Calculated properties

r2SCAN+rVV10 gives rhombohedral Tl₂MgCdBr₆ (R3̄, #148) an electron band mass of 0.51 m0.

Experiment gives SnI2 (C2/m) a surface ionisation energy of 5.64 eV (film, UPS). r2SCAN+rVV10 predicts that monoclinic SnI₂ (001) (C2/m, #12) (outermost layer a half layer of Sn, subsurface I, from the bulk band edges) has a surface ionization potential (IP) of 5.34 eV.

r2SCAN gives Ti2Cu2In (P4/mbm) (remark: metallic, and in good metals electrons carry most of the heat) a ratio of bulk modulus to shear modulus of 1.81, a longitudinal wave velocity of 5.56 km/s, a sound velocity vT (shear mode) of 3.14 km/s, a vm of 3.49 km/s, a Debye temperature θD of 416 K and a glass limit of κ_lat of 1.1 W/m·K.

Experimentally, CoMn2O4 (spinel) has a saturation moment per atom of 0.014 μB (4 K). r2SCAN gives tetragonal CoMn₂O₄ (I4₁/amd, #141) a magnetic moment of 0.71 Bohr magnetons per atom.

PBEsol+DMFT at 600 K with a fixed double counting, paramagnetic gives orthorhombic BaNiN (Pnma, #62) (double counting: fixed, bands: pbesol, kelvin: 600) a band gap of the paramagnetic state from DMFT of 0.0 eV, a DMFT mass enhancement of 1.70, a DMFT electronic specific heat coefficient per formula unit of 8.5 mJ/(mol K²), a largest persistent on-site moment along one axis in the paramagnetic DMFT solution of 0.26 μB and a largest equal-time local moment along one axis in DMFT of 1.09 μB.

r2SCAN+rVV10 predicts that KAuO₂(011) deposited on TiO₂(110) (P4₂/mnm) has a work of separation of 1.46 J m⁻², a minimum distance across the interface d_min of 2.16 Å and a potential step due to the interface dipole of -1.69 eV.

HSE06 predicts that Ta3Nb3Pt2 (Pmm2) (remark: without LO-TO splitting) has a highest-frequency Γ mode without LO–TO splitting of 297 cm⁻¹.

r2SCAN predicts that tetragonal HfTiCo₂Ir₂Zn₂ (P4̄m2, #115) has a plasma frequency ωp of 2.70 eV, a √⟨v_F²⟩ of 3.47 ×10⁵ m/s, a figure of merit ρ0λ of 25.6 ×10⁻¹⁶ Ω m², a lowest Drude plasma frequency of 2.00 eV, a maximum Drude plasma frequency of 2.99 eV and a product of resistivity and electron mean free path along the most favourable axis of 21.3 ×10⁻¹⁶ Ω m².

r2SCAN gives Co2Zr2TaN5 (P-1) a magnetic moment of 0.03 Bohr magnetons per atom.

HSE06 predicts that hexagonal ZnGa₂SiO₆ (P6̄m2, #187) has a calculated electronic band gap of 0.31 eV.

r2SCAN+rVV10 predicts that ZrSiSe(001) deposited on Cu₂ZnSiS₄(010) has a minimum distance across the interface d_min of 3.41 Å and a potential step due to the interface dipole of 0.18 eV.

r2SCAN predicts that trigonal SrGa₂Ge₂ (P3̄m1, #164) has a plasma frequency ωp of 2.40 eV, a √⟨v_F²⟩ of 5.98 ×10⁵ m/s, a figure of merit ρ0λ of 54.7 ×10⁻¹⁶ Ω m², a lowest Drude plasma frequency of 1.87 eV, a maximum Drude plasma frequency of 2.63 eV and a product of resistivity and electron mean free path along the most favourable axis of 47.4 ×10⁻¹⁶ Ω m².

r2SCAN+rVV10 predicts that monoclinic Ba₂SrSb₂ (P2₁/c, #14) has a Bader volume averaged over Ba sites of 33.7 Å^3, a Bader volume averaged over Sr sites of 22.7 Å^3 and a Bader volume averaged over Sb sites of 64.0 Å^3.

r2SCAN predicts that orthorhombic AgPdRhO₄ (110) (Imma, #74) (outermost layer Ag, subsurface 2 O, from the bulk band edges) has a surface ionization potential (IP) of 4.69 eV.

r2SCAN predicts that CoRhGa2 (Fm-3m) has a shortest Co–Ga bond length of 2.55 Å and a shortest Rh–Ga bond length of 2.55 Å.

PET-OMat-S (machine-learned potential) predicts that rhombohedral PdCuO₂ (R3̄m, #166) has a mean atomic volume of 11.4 Å³ per atom.

r2SCAN+rVV10 predicts that rhombohedral SnGeTe₂ (R3m, #160) has a DOS at the Fermi level (SOC included) of 0.014 per eV per atom.

r2SCAN predicts that monoclinic AgNiPd₂O₆ (001) (C2/m, #12) has a surface ionization potential (IP) of 4.59 eV.

r2SCAN+U gives orthorhombic CaMo₂O₄ (Pmmn, #59) (temp. 300 K) a median vg (heat carriers, highest-κ direction) of 2.8 km/s and a median lifetime of the phonons responsible for heat conduction along the easiest heat-flow direction of 12 ps.

r2SCAN predicts that tetragonal Sc₄TiIn₅ (P4/mmm, #123) has a shear modulus of 48.8 GPa, an elastic modulus of 121 GPa, a negative ratio of transverse to axial strain of 0.24, a density ρ of 6.16 g/cc, a bulk modulus of 76.2 GPa and a universal elastic anisotropy index of 0.30.

the learned potential PET-MAD, at its own relaxed structure and not DFT's predicts that SrIn2GeO6 (R3) has a volume V after geometry optimisation with a machine-learned force field of 12.26 Å³ per atom, a MLFF-predicted E_form after MLFF relaxation of -2.090 eV per atom and an energy relative to competing phases from a machine-learning potential at its own optimized geometries of 122 meV/atom.

r2SCAN predicts that triclinic RbF₄ (P1, #1) has an E_above_hull of 12 meV/atom, a cohesive energy (E_coh) of 2.10 eV per atom and a density ρ of 2.98 g/cc.

r2SCAN gives monoclinic Zn₅Ga₄Al₂ (C2/m, #12) a principal component of the electric field gradient at the aluminum site of 0.46 ×10²¹ V/m², an EFG asymmetry (Al) of 0.95, a magnitude of CQ(Al) of 1.62 MHz and a highest Al NQR frequency of 0.432 MHz.

MS0 predicts that the (11-20) surface of BaSrPBr (R3m) (9.0 Å film) has a calculated Eg^dir of 1.630 eV.